Compound, Space group, Functional, Result, expt.
As2Se2S, #12, Boltzmann equation in r²SCAN+rVV10, "Wigner coherence term as a fraction of the total lattice thermal conductivity at 300 K (r2SCAN, Boltzmann transport) 15.74 %; lattice thermal conductivity anisotropy ratio κ_max/κ_min at 300 K (BTE, r2SCAN) 5.14; lattice thermal conductivity along the least conductive direction at 300 K (BTE, r2SCAN) 0.54 W/m-K; mean phonon Γ/ω at 300 K (r2SCAN BTE) 6.11 %; average κL at 300 K (BTE, r2SCAN) 1.38 W/m-K", -
ZrSe2 (zirconium diselenide), #164, Boltzmann equation in r²SCAN+rVV10, "Wigner coherence term as a fraction of the total lattice thermal conductivity at 300 K (r2SCAN, Boltzmann transport) 1.00 %; lattice thermal conductivity anisotropy ratio κ_max/κ_min at 300 K (BTE, r2SCAN) 4.97; lattice thermal conductivity along the least conductive direction at 300 K (BTE, r2SCAN) 2.21 W/m-K; mean phonon Γ/ω at 300 K (r2SCAN BTE) 1.80 %; average κL at 300 K (BTE, r2SCAN) 8.06 W/m-K", -
Mg2GeSe4, #62, Boltzmann equation in r²SCAN, "Wigner coherence term as a fraction of the total lattice thermal conductivity at 300 K (r2SCAN, Boltzmann transport) 8.75 %; lattice thermal conductivity anisotropy ratio κ_max/κ_min at 300 K (BTE, r2SCAN) 1.97; lattice thermal conductivity along the least conductive direction at 300 K (BTE, r2SCAN) 1.90 W/m-K; mean phonon Γ/ω at 300 K (r2SCAN BTE) 2.42 %; average κL at 300 K (BTE, r2SCAN) 2.75 W/m-K", -
tetragonal rutile tin dioxide, -, Boltzmann equation in r²SCAN, "Wigner coherence term as a fraction of the total lattice thermal conductivity at 300 K (r2SCAN, Boltzmann transport) 0.00 %; lattice thermal conductivity anisotropy ratio κ_max/κ_min at 300 K (BTE, r2SCAN) 1.52; lattice thermal conductivity along the least conductive direction at 300 K (BTE, r2SCAN) 39.25 W/m-K; mean relative phonon linewidth at 300 K (r2SCAN) 0.7 %; isotropic average of the lattice thermal conductivity at 300 K at the r2SCAN level 46.11 W/m-K", thermal conductivity = 30.4 W/(m K) (328 K)
FeSi-type ruthenium monosilicide, #198, Boltzmann equation in r²SCAN, "Wigner coherence term as a fraction of the total lattice thermal conductivity at 300 K (r2SCAN, Boltzmann transport) 1.00 %; lattice thermal conductivity anisotropy ratio κ_max/κ_min at 300 K (BTE, r2SCAN) 1.00; lattice thermal conductivity along the least conductive direction at 300 K (BTE, r2SCAN) 16.02 W/m-K; mean relative phonon linewidth at 300 K (r2SCAN) 0.7 %; average κL at 300 K (BTE, r2SCAN) 16.02 W/m-K", -
orthorhombic iron ditelluride, -, Boltzmann equation in r²SCAN, "Wigner coherence term as a fraction of the total lattice thermal conductivity at 300 K (r2SCAN, Boltzmann transport) 0.34 %; lattice thermal conductivity anisotropy ratio κ_max/κ_min at 300 K (BTE, r2SCAN) 1.11; lattice thermal conductivity along the least conductive direction at 300 K (BTE, r2SCAN) 17.51 W/m-K; mean phonon Γ/ω at 300 K (r2SCAN BTE) 0.43 %; isotropic average of the lattice thermal conductivity at 300 K at the r2SCAN level 18.4 W/m-K", "thermal conductivity = 3.36 W/(m K) (polycrystal, 300 K, measured total)"
alpha-BaCaAlF7, -, Boltzmann equation in r²SCAN, "Wigner coherence term as a fraction of the total lattice thermal conductivity at 300 K (r2SCAN, Boltzmann transport) 27.00 %; lattice thermal conductivity anisotropy ratio κ_max/κ_min at 300 K (BTE, r2SCAN) 1.20; lattice thermal conductivity along the least conductive direction at 300 K (BTE, r2SCAN) 1.36 W/m-K; mean relative phonon linewidth at 300 K (r2SCAN) 3.6 %; isotropic average of the lattice thermal conductivity at 300 K at the r2SCAN level 1.5 W/m-K", -
Ba2Ta2O7, #63, Boltzmann equation in r²SCAN, "Wigner coherence term as a fraction of the total lattice thermal conductivity at 300 K (r2SCAN, Boltzmann transport) 14.36 %; mean phonon Γ/ω at 300 K (r2SCAN BTE) 2.87 %; isotropic average of the lattice thermal conductivity at 300 K at the r2SCAN level 3.47 W/m-K", -